At the r2SCAN meta-GGA level, Ba4Pt2In3 [C2/m] shows an energy above the convex hull of 93 meV/atom, a cohesive energy (E_coh) of 3.62 eV atom⁻¹, a total DOS at the Fermi energy of 0.50 per eV per atom, an unenhanced Sommerfeld coefficient γ of 10.62 mJ/(mol K²), a ρ_calc of 7.01 g/cm^3 and an energy of formation including the spin-orbit interaction of -0.636 eV atom⁻¹.

At the r2SCAN meta-GGA level, Sc4InGeC2 [P-6m2] shows an energy above the convex hull of 15 meV/atom, a cohesive energy (E_coh) of 5.42 eV atom⁻¹, a total DOS at the Fermi energy of 0.26 per eV per atom, an unenhanced Sommerfeld coefficient γ of 4.88 mJ/(mol K²) and a ρ_calc of 4.61 g/cm^3.

At the r2SCAN+rVV10 level, TiBi [P4/nmm] shows an energy above the convex hull of 37 meV/atom, a cohesive energy (E_coh) of 3.96 eV atom⁻¹, a total DOS at the Fermi energy of 0.67 per eV per atom, an unenhanced Sommerfeld coefficient γ of 3.18 mJ/(mol K²), a ρ_calc of 8.80 g/cm^3 and an energy of formation including the spin-orbit interaction of -0.204 eV atom⁻¹.

At the r2SCAN meta-GGA level, Ta₂Mn₂₁C₆ [Fmm2] shows an energy above the convex hull of 140 meV/atom, a cohesive energy (E_coh) of 4.47 eV atom⁻¹, a total DOS at the Fermi energy of 0.50 per eV per atom, an unenhanced Sommerfeld coefficient γ of 33.9 mJ/(mol K²), a ρ_calc of 8.43 g/cm^3 and an energy of formation including the spin-orbit interaction of -0.009 eV atom⁻¹.

According to r2SCAN meta-GGA, In₄Ga₂Bi [Cmmm] has an energy above the convex hull of 87 meV/atom, a cohesive energy (E_coh) of 2.45 eV atom⁻¹, a total DOS at the Fermi energy of 0.43 per eV per atom, an unenhanced Sommerfeld coefficient γ of 7.00 mJ/(mol K²), a ρ_calc of 7.51 g/cm^3 and an energy of formation including the spin-orbit interaction of 0.060 eV atom⁻¹.

According to r2SCAN meta-GGA, Sr₂SnSi₂ [Cmmm] has an energy above the convex hull of 53 meV/atom, a cohesive energy (E_coh) of 3.76 eV atom⁻¹, a total DOS at the Fermi energy of 0.30 per eV per atom, an unenhanced Sommerfeld coefficient γ of 3.55 mJ/(mol K²), a ρ_calc of 4.30 g/cm^3 and an energy of formation including the spin-orbit interaction of -0.520 eV atom⁻¹.

According to r2SCAN meta-GGA, Ba₂Ag₇Zn [P4̄m2] has an energy above the convex hull of 51 meV/atom, a cohesive energy (E_coh) of 2.72 eV atom⁻¹, a total DOS at the Fermi energy of 0.35 per eV per atom, an unenhanced Sommerfeld coefficient γ of 8.3 mJ/(mol K²) and a ρ_calc of 7.36 g/cm^3.

According to r2SCAN meta-GGA, Ti₃Ir₂CuGaAl₂ [Amm2] has an energy above the convex hull of 28 meV/atom, a cohesive energy (E_coh) of 5.44 eV atom⁻¹, a total DOS at the Fermi energy of 0.27 per eV per atom, an unenhanced Sommerfeld coefficient γ of 5.85 mJ/(mol K²), a ρ_calc of 8.92 g/cm^3 and an energy of formation including the spin-orbit interaction of -0.745 eV atom⁻¹.

At the r2SCAN+rVV10 level, Na₂SnBr₅ [Cmcm] shows an energy above the convex hull of 94 meV/atom, a cohesive energy (E_coh) of 2.84 eV atom⁻¹, a total DOS at the Fermi energy of 0.23 per eV per atom, an unenhanced Sommerfeld coefficient γ of 4.40 mJ/(mol K²), a ρ_calc of 3.54 g/cm^3 and an energy of formation including the spin-orbit interaction of -1.197 eV atom⁻¹.

At the r2SCAN meta-GGA level, V2MoAu [P4/nmm] shows an energy above the convex hull of 44 meV/atom, a cohesive energy (E_coh) of 4.70 eV atom⁻¹, a total DOS at the Fermi energy of 0.68 per eV per atom, an unenhanced Sommerfeld coefficient γ of 6.40 mJ/(mol K²), a ρ_calc of 10.98 g/cm^3 and an energy of formation including the spin-orbit interaction of -0.107 eV atom⁻¹.

At the r2SCAN meta-GGA level, Sr₂Rh₃Sb₄ [Fmmm] shows an energy above the convex hull of 122 meV/atom, a cohesive energy (E_coh) of 4.04 eV atom⁻¹, a total DOS at the Fermi energy of 0.42 per eV per atom, an unenhanced Sommerfeld coefficient γ of 8.82 mJ/(mol K²), a ρ_calc of 7.43 g/cm^3 and an energy of formation including the spin-orbit interaction of -0.691 eV atom⁻¹.

According to r2SCAN meta-GGA, VPd₉Sn₂ [P4/mmm] has an energy above the convex hull of 3 meV/atom, a cohesive energy (E_coh) of 4.43 eV atom⁻¹, a total DOS at the Fermi energy of 0.29 per eV per atom, an unenhanced Sommerfeld coefficient γ of 8.3 mJ/(mol K²), a ρ_calc of 11.1 g/cm^3 and an energy of formation including the spin-orbit interaction of -0.419 eV atom⁻¹.

According to r2SCAN meta-GGA, YPd2 [P6/mmm] has an energy above the convex hull of 170 meV/atom, a cohesive energy (E_coh) of 4.85 eV atom⁻¹, a total DOS at the Fermi energy of 0.48 per eV per atom, an unenhanced Sommerfeld coefficient γ of 3.42 mJ/(mol K²) and a ρ_calc of 8.30 g/cm^3.

At the r2SCAN meta-GGA level, GaTaSe₂ [P6̄m2] shows an energy above the convex hull of 160 meV/atom, a cohesive energy (E_coh) of 4.56 eV atom⁻¹, a total DOS at the Fermi energy of 0.38 per eV per atom, an unenhanced Sommerfeld coefficient γ of 3.60 mJ/(mol K²), a ρ_calc of 7.45 g/cm^3 and an energy of formation including the spin-orbit interaction of -0.594 eV atom⁻¹.

According to r2SCAN meta-GGA, HfTiMoRh [F-43m] has an energy above the convex hull of 55 meV/atom, a cohesive energy (E_coh) of 6.04 eV atom⁻¹, a total DOS at the Fermi energy of 0.77 per eV per atom, an unenhanced Sommerfeld coefficient γ of 7.28 mJ/(mol K²), a ρ_calc of 10.88 g/cm^3 and an energy of formation including the spin-orbit interaction of -0.513 eV atom⁻¹.

According to r2SCAN meta-GGA, Pt₂AgAu [P4mm] has an energy above the convex hull of 41 meV/atom, a cohesive energy (E_coh) of 4.42 eV atom⁻¹, a total DOS at the Fermi energy of 0.78 per eV per atom, an unenhanced Sommerfeld coefficient γ of 7.36 mJ/(mol K²), a ρ_calc of 17.77 g/cm^3 and an energy of formation including the spin-orbit interaction of -0.010 eV atom⁻¹.

According to r2SCAN meta-GGA, Zr₆AlAs₂ [P6̄2m] has an energy above the convex hull of 31 meV/atom, a cohesive energy (E_coh) of 5.66 eV atom⁻¹, a total DOS at the Fermi energy of 0.26 per eV per atom, an unenhanced Sommerfeld coefficient γ of 5.49 mJ/(mol K²) and a ρ_calc of 6.56 g/cm^3.

At the r2SCAN meta-GGA level, Ba₂RhGa₇ [P4̄m2] shows an energy above the convex hull of 69 meV/atom, a cohesive energy (E_coh) of 3.45 eV atom⁻¹, a total DOS at the Fermi energy of 0.32 per eV per atom, an unenhanced Sommerfeld coefficient γ of 7.5 mJ/(mol K²) and a ρ_calc of 6.60 g/cm^3.

According to r2SCAN meta-GGA, Sc₄RhPd₂In [R3̄m] has an energy above the convex hull of 41 meV/atom, a cohesive energy (E_coh) of 4.85 eV atom⁻¹, a total DOS at the Fermi energy of 0.42 per eV per atom, an unenhanced Sommerfeld coefficient γ of 7.92 mJ/(mol K²) and a ρ_calc of 6.79 g/cm^3.

As measured, SrPd2As2 (I4/mmm) has a Sommerfeld coefficient of 6.45 mJ/(mol K²) (at low temperatures, from the normal-state heat capacity, on a single crystal). At the r2SCAN meta-GGA level, SrPd₂As₂ [I4/mmm] shows an energy above the convex hull of 106 meV/atom, a cohesive energy (E_coh) of 3.88 eV atom⁻¹, a total DOS at the Fermi energy of 0.29 per eV per atom, an unenhanced Sommerfeld coefficient γ of 3.45 mJ/(mol K²) and a ρ_calc of 7.15 g/cm^3.

At the r2SCAN meta-GGA level, Y₆Pt₂Al [Immm] shows an energy above the convex hull of 23 meV/atom, a cohesive energy (E_coh) of 5.17 eV atom⁻¹, a total DOS at the Fermi energy of 0.74 per eV per atom, an unenhanced Sommerfeld coefficient γ of 15.66 mJ/(mol K²), a ρ_calc of 6.65 g/cm^3 and an energy of formation including the spin-orbit interaction of -0.758 eV atom⁻¹.

At the r2SCAN meta-GGA level, Sc₃Pd₃Zn₂ [P6₃/mcm] shows an energy above the convex hull of 77 meV/atom, a cohesive energy (E_coh) of 4.12 eV atom⁻¹, a total DOS at the Fermi energy of 0.83 per eV per atom, an unenhanced Sommerfeld coefficient γ of 15.68 mJ/(mol K²) and a ρ_calc of 6.93 g/cm^3.

At the r2SCAN meta-GGA level, CaSc₅In₆ [Immm] shows an energy above the convex hull of 62 meV/atom, a cohesive energy (E_coh) of 3.55 eV atom⁻¹, a total DOS at the Fermi energy of 0.53 per eV per atom, an unenhanced Sommerfeld coefficient γ of 15.0 mJ/(mol K²) and a ρ_calc of 5.71 g/cm^3.

According to r2SCAN meta-GGA, Zr₄PdPt [Cmmm] has an energy above the convex hull of 15 meV/atom, a cohesive energy (E_coh) of 6.07 eV atom⁻¹, a total DOS at the Fermi energy of 0.49 per eV per atom, an unenhanced Sommerfeld coefficient γ of 6.96 mJ/(mol K²), a ρ_calc of 9.24 g/cm^3 and an energy of formation including the spin-orbit interaction of -0.637 eV atom⁻¹.